Computed values

elpasolite Rb2KHoF6 (Fm-3m, no. 225); the Hubbard-I limit (on PBEsol, with multiplets scaled to measurement); valence state of the f-block ion (Hubbard-I limit): 3; valence-band-to-f charge-transfer energy in the Hubbard-I approximation: 7.7 eV